Computed values

In the lab, BeO (P63mc) shows a volume of 6.90 Å³/atom (diffraction). PBEsol gives wurtzite BeO [P63mc] a V/N of 6.9 A^3/atom.